Experimental results

Th2BiN2 (I4/mmm, Z = 2, diffraction) | lab-measured | unit cell volume 226.2 Å³
CsVP2S7 (C2, 22 atoms per cell, 293 K, diffraction) | lab-measured | unit cell volume 545.2 Å³
Pr2O3 (P-3m1, 5 atoms per cell, powder X-ray diffraction) | lab-measured | unit cell volume 77.27 Å³
ThB2Ir3 (P6/mmm, Z = 1, diffraction) | lab-measured | unit cell volume 83.06 Å³